Computed values

Y2SiTe in R-3m, no. 166 / r2SCAN+rVV10 / volume 27.3 Å³/atom
TlAgS in Pnma, no. 62 / r2SCAN+rVV10 / computed band gap 1.01 eV
CoMoTeO6 in P21212, no. 18 / r2SCAN+U+rVV10 and HSE06 / electronic permittivity 4.43 / ionic permittivity 10.1 / refractive index 2.11 / birefringence 0.247 / reflectance below the gap 0.127 / electronic polarisability 14.7 Å³ per formula unit
RuPd2Al3 in P4/mmm, no. 123 / r2SCAN meta-GGA / unscreened plasma energy of free electrons 5.73 eV / least unscreened plasma energy over polarisations 3.97 eV / lowest plasmon 19.49 eV / plasmonic quality −ε1/ε2 at 633 nm 0.33 / sunlight absorbed by an opaque piece 41 % / daylight through a 10 nm film 37 %
GaPSe2S2 in P222, no. 16 / HSE06 hybrid DFT / formation energy -0.42 eV/atom
Ag5Sc2F12 in C2/m, no. 12 / r2SCAN meta-GGA / electron mass (along b) 26 m_e
In2SbP in I-42d / r2SCAN+rVV10 / energy above hull 22 meV/atom / cohesive energy 3.16 eV/atom / density 5.35 g/cm³ / formation energy with spin-orbit coupling -0.256 eV/atom
tetragonal BaWO4, under biaxial strain of +3% in the (001) plane, other dimensions fixed / DFT (PBEsol) / static dielectric constant 10.8; vs experiment: unstrained BaWO4 (scheelite, I41/a): static permittivity = 8.1 (ceramic, microwave frequency)
CaMg4Sn5 in P4/mmm, no. 123 / r2SCAN meta-GGA / interband ε2 (3 eV) 16 / interband ε2 (5 eV) 3.3
Sc4GeAs3 in Pm-3m, no. 221 / r2SCAN meta-GGA / nearest neighbours (Sc–As) 2.74 Å / nearest neighbours (Sc–Ge) 2.74 Å
Tb2RuGe2 in C2/m, no. 12 / r2SCAN meta-GGA / volume 20.7 Å³/atom; vs experiment: volume = 20.61 Å³/atom (diffraction)
monoclinic Rb2MoO4 / r2SCAN meta-GGA / rms displacement at 298 K (Rb, a) 0.146 Å / rms displacement at 298 K (Rb, b) 0.160 Å / rms displacement at 298 K (Rb, c) 0.140 Å / rms displacement at 298 K (Mo, a) 0.121 Å / rms displacement at 298 K (Mo, b) 0.128 Å / rms displacement at 298 K (Mo, c) 0.118 Å